Li2CaTiO4 [I-42m] / PBEsol+D3(BJ) / static dielectric constant: 10.7
Ca$_{3}$PN$_{3}$ [P4/mmm], on the lattice of Ca3BN3 / DFT-PBEsol / lowest optical phonon at the zone centre (negative if imaginary): -479.6 cm⁻¹
Sc3HfSn2C2 [P3m1] / DFT (r2SCAN) / nearest neighbours (Hf–C): 2.26 Å / nearest neighbours (Sc–C): 2.28 Å / nearest neighbours (Hf–Sn): 3.09 Å / nearest neighbours (Sc–Sn): 3.12 Å
NaBeVS$_{3}$ [Cmcm] / r²SCAN shifted to the HSE06 gap / calculated onset above band gap: 0.00 eV / onset of direct absorption at 10 per μm: 1.84 eV / efficiency of an ideal solar cell 0.5 μm thick by direct absorption: 26.9 %
C4H6N2Se4 [P-1], at 1 GPa / DFT (LDA) / calculated band gap: 0.78 eV
zircon-type thulium vanadate / DFT-PBEsol / net magnetic moment: 0.33 μB per atom
MgAuGa2 [Cmcm] / DFT (r2SCAN) / states at the Fermi level: 0.28 per eV per atom
TiGe7O16 [Cmmm], temperature: 300 / Boltzmann equation in the hybrid HSE06 / mean lattice thermal conductivity at 300 K by the Boltzmann equation in HSE06: 28.68 W/(m K) / lattice thermal conductivity in HSE06 at 300 K in the worst direction: 20.3 W/(m K) / ratio of the best direction's lattice thermal conductivity to the worst's at 300 K by the Boltzmann equation in HSE06: 2.15 / mean width of the phonons, as a share of their frequency, at 300 K by the Boltzmann equation in HSE06: 1.18 %
TmBi$_{2}$O$_{4}$I [P4/mmm] / DFT (r2SCAN) / highest polar longitudinal frequency: 530 cm-1
NdZn(100) grown on monoclinic HfZrO$_{4}$(001) [ferroelectric hafnia (100)] / r²SCAN+rVV10 (remark: this method failed a lab check: work of separation) / work of separation: 2.51 J/m²
CoPO3F·3H2O [P-1] / r²SCAN+U+rVV10 / nearest neighbours (H–O): 0.97 Å / nearest neighbours (P–O): 1.51 Å / nearest neighbours (P–F): 1.58 Å / nearest neighbours (Co–O): 2.06 Å
YTi4Ir5 [P4/mmm] / DFT (r2SCAN) / field gradient Vzz (Y): -11.5 ×10²¹ V/m² / field gradient's asymmetry (Y): 0.00
glassy Si$_{0.6}$La$_{0.21}$Ca$_{0.19}$O$_{x}$N$_{y}$ (N/(N+O) = 0.34) / r²SCAN+rVV10 (remark: a learned potential made the glass) / density: 3.744 g/cm³ / Young's modulus: 91.407 GPa / mean coordination of the cations: 5.016 / mean bond length: 2.104 Å / formation energy: -2.565 eV/atom
Hf$_{3}$Cu$_{4}$Ga$_{2}$ [C2/m] / DFT (r2SCAN) / interband ε2 (0.5 eV): 68 / interband ε2 (0.75 eV): 44 / interband ε2 (1 eV): 43 / interband ε2 (1.25 eV): 27 / interband ε2 (1.5 eV): 21 / interband ε2 (2 eV): 15
SrIrAl$_{4}$ [Pmma], (001) face / DFT (r2SCAN) / surface energy: 0.98 J/m²
Nb4C2N [I4/mmm] / DFT (r2SCAN) / density: 7.85 g/cm³ / energy above competing phases: 99 meV/atom / cohesive energy: 7.30 eV/atom / states at Fermi level: 0.42 per eV per atom
IrMoO$_{6}$ [P2$_{1}$/c] / DFT (r2SCAN) / volume: 12.7 Å³ per atom
Ta$_{4}$Rh$_{5}$ [I4/mmm] / DFT (r2SCAN) (remark: elastically unstable) / density: 14.8 g/cm³
delafossite AgAlO2 [R-3m] / hybrid DFT (HSE06) / calculated least direct gap: 4.16 eV / calculated band gap with spin-orbit coupling: 2.80 eV [experimental value: band gap = 3.2 eV (3-layer polytype, powder, diffuse reflectance)]
ErPt$_{3}$ [Pm-3m] / DFT (r2SCAN) / interband ε2 (0.5 eV): 12 / interband ε2 (0.75 eV): 17 / interband ε2 (1 eV): 13 / interband ε2 (1.25 eV): 16 / interband ε2 (1.5 eV): 20 / interband ε2 (2 eV): 16
AcZnPa$_{2}$N$_{5}$ [I4/mcm] / DFT (r2SCAN) / nearest neighbours (Zn–N): 2.01 Å / nearest neighbours (Pa–N): 2.17 Å / nearest neighbours (Ac–N): 2.87 Å
Cr$_{2}$TiO$_{4}$ [I4$_{1}$/amd], at 600 K / r²SCAN+U / lattice thermal conductivity (a): 5.7 W/(m K) / lattice thermal conductivity (b): 5.7 W/(m K) / lattice thermal conductivity (c): 0.94 W/(m K)
CuMg(SeO$_{3}$)$_{2}$ [C2/m] / DFT (r2SCAN) / mean on site force constant (Cu): 229 N/m / mean on site force constant (Mg): 139 N/m / mean on site force constant (Se): 563 N/m / mean on site force constant (O): 245 N/m
SrAlNbO$_{5}$ [C2/c] / hybrid DFT (HSE06) / electronic permittivity: 3.71 / refractive index: 1.93 / birefringence: 0.095 / reflectance below the gap: 0.100 / electronic polarisability: 12.0 Å³ per formula unit
AuTaTe$_{5}$ [Cmcm] / r²SCAN+rVV10 / colour CIELAB (L*): 74 / colour CIELAB (a*): 1 / colour CIELAB (b*): 10 / colour CIELAB (C*): 10
Ti$_{4}$B$_{2}$SnPb [P2/m] / MACE-MPA-0 (machine-learned potential) / formation energy: -0.40 eV per atom
P4/nmm ZrSiSe(001) on R-3c Ga2O3(01-12) / r²SCAN+rVV10 with HSE06 band edges (remark: this method failed a lab check: a barrier's change between two metals on one substrate) / electron barrier: 1.95 eV / hole barrier: 2.69 eV
CsMnPuI6 [P312] / hybrid DFT (HSE06) / calculated band gap: 2.89 eV
Ba$_{2}$MgAs$_{2}$ [Cmc2$_{1}$], electrons / HSE06 + SOC / highest power factor over relaxation time (300 K): 4.0 ×10¹⁰ W/(m K² s) / highest power factor over relaxation time (600 K): 13 ×10¹⁰ W/(m K² s) / highest power factor over relaxation time (900 K): 25 ×10¹⁰ W/(m K² s)
glassy Sn$_{0.71}$W$_{0.16}$Mg$_{0.13}$O$_{2.03}$ / r²SCAN+rVV10 (remark: a learned potential made the glass) / harmonic heat capacity (100 K): 0.157 J/(g K) / harmonic heat capacity (150 K): 0.235 J/(g K) / harmonic heat capacity (200 K): 0.296 J/(g K) / harmonic heat capacity (250 K): 0.342 J/(g K) / harmonic heat capacity (300 K): 0.377 J/(g K) / harmonic heat capacity (400 K): 0.422 J/(g K)
Pd$_{7}$Bi$_{2}$Te$_{2}$ [C2/m] / DFT (r2SCAN) / resistivity times mean free path along worst axis: 28.1 ×10⁻¹⁶ Ω m²
Hf2Pd3Au [P4mm] / DFT (r2SCAN) / wavelength (dip in reflectance): 640 nm / reflectance (dip in reflectance): 33 %